Simulation summary

With r2SCAN, we obtain for monoclinic Zr2SeS2 in C2/m a volume of 21.3 Å^3/atom.
With PW91, we obtain for NaNCO in R3m a volume of 14.9 Å^3/atom. Measurements on NaNCO (R3m) find a volume of 13.93 Å³/atom (diffraction).
With r2SCAN, we obtain for MgAu2O4 in I41 a volume of 11.9 Å^3/atom.
With r2SCAN, we obtain for tetragonal YbBeF4 in I4_1/a a volume of 11.2 Å^3/atom.